With PET-OMAD-S (machine-learned potential), we obtain for B2 RuAl (space group Pm-3m) (at 10 GPa) (remark: without LO-TO splitting) a top zone-centre optical mode of 346 1/cm.

With r2SCAN+U+rVV10, we obtain for tetragonal MoN2Cl4 (space group I4/m) a mass density of 2.81 g/cm3 and an E_hull (compound itself excluded from the hull) of 133 meV per atom.

With r2SCANh, we obtain for InN (+3% biaxial strain in (0001), no Poisson relaxation) a calculated electronic band gap of 0.42 eV. Experimentally, unstrained InN (P63mc) has a band gap of 0.7 eV (approximate).

Calculations on a Sb_Si center (next to 3 Mo, 5 Si and 2 W) in orthorhombic W2MoSi6 (space group C222) (1 in every 24 substituted) with r²SCAN yield a calculated electronic gap between occupied and empty levels of 0.000 eV.

With PET-OMAD-S (machine-learned potential), we obtain for cubic Zr3Si (space group Pm-3m) a ΔHf of -0.48 eV atom⁻¹. Measurements on Zr3Si (P42/n) find a formation enthalpy of -52 kcal/mol, or -0.564 eV/atom (single crystal, 298.15 K).

Calculations on monoclinic NaB2PO6 (space group P2_1) with r²SCAN yield an atomic volume of 10.4 Å³ per atom.

Calculations on tetragonal C3Si5 (space group P-4m2) with PET-OMAD-S (machine-learned potential) yield an atomic volume of 12.2 Å³ per atom.

With r2SCAN+rVV10, we obtain for monoclinic TeO2 (space group P2_1/c) a static k value of 10.4. When TeO2 (P41212) is measured, the static permittivity is 23.44 (single crystal).

Calculations on tetragonal Ga2AlN3 (space group I-4m2) (at the lattice parameters of In2AlN3) with HSE06@PBE yield a calculated smallest valence-to-conduction band gap at the same k-point of 2.078 eV. When Ga2AlN3 (alloy, P63mc) is measured, the band gap is 4.09 eV (film, photoluminescence peak).

Calculations on tetragonal AlZrCSi (space group P4/mmm) with MACE-MPA-0 (machine-learned potential) yield a minimum optical phonon frequency ω_min at the Γ point (imaginary modes negative) of -277.4 1/cm.

Calculations on Y2ZnHg (space group Fm-3m) with PET-OMAD-S (machine-learned potential) yield a B0 of 65 GPa.

With r²SCAN, we obtain for tetragonal TcP2O7 (space group I-42d) a mass density of 3.65 g/cm3, an E_hull (compound itself excluded from the hull) of 111 meV per atom and an atomization energy per atom of 5.32 eV atom⁻¹.

Calculations on rhombohedral Ga2Cr3O8 (space group R-3m) with r2SCAN+U yield a ΔHf of -2.16 eV atom⁻¹.

Calculations on Na3NbSe4 (space group Pmn21) with PBE yield a magnetic moment of 0.00 μB/atom.

With r2SCAN+rVV10, we obtain for ScRuP (space group P-62m) an atomic volume of 14.8 Å³ per atom.

With r2SCAN+rVV10, we obtain for rhombohedral Hf2In2CCl2 (space group R-3m) a mass density of 7.29 g/cm3, an E_hull (compound itself excluded from the hull) of 78 meV per atom, an atomization energy per atom of 5.30 eV atom⁻¹ and a total density of states (TDOS) at EF of 0.33 per eV per atom.

With PBEsol, we obtain for tetragonal ZnGa6SiN8 (space group P-42m) (under +1.2% shear between [110] and [001]) (remark: doubtful) a harmonic mean of the directional hole effective masses of 0.499 m_e.

With HSE06, on the structure from r2SCAN, we obtain for tetragonal BeSiSb2 (space group P-4m2) an electronic contribution to the relative permittivity at the HSE06 level of 11.87.

Calculations on CdSe (space group P63/mmc) with PBE yield a ΔHf of -0.45 eV atom⁻¹. In experiments on CdSe (P63mc), the formation enthalpy is -136.4 kJ/mol, or -0.7068 eV/atom.

With LDA, we obtain for monoclinic CaCdBi4O12 (space group Pm) a calculated electronic band gap of 0.34 eV.

Calculations on GaN (uniaxially strained by -2% along [0001]) with LDA yield a strain-induced change in total energy of 5.038 meV per atom and a tension-positive uniaxial stress of -7.165 GPa.

Calculations on hexagonal Ba3Ca3P2S4 (space group P-62m) with HSEsol yield a magnetic moment of 0.00 μB/atom.

Calculations on trigonal Mg3W2Cl12 (space group P-31m) with r2SCAN+rVV10 yield a mass density of 3.65 g/cm3 and an atomization energy per atom of 3.84 eV atom⁻¹.

With r²SCAN, we obtain for trigonal Al2Nb7O11 (space group P-3m1) a calculated electronic band gap of 0.00 eV.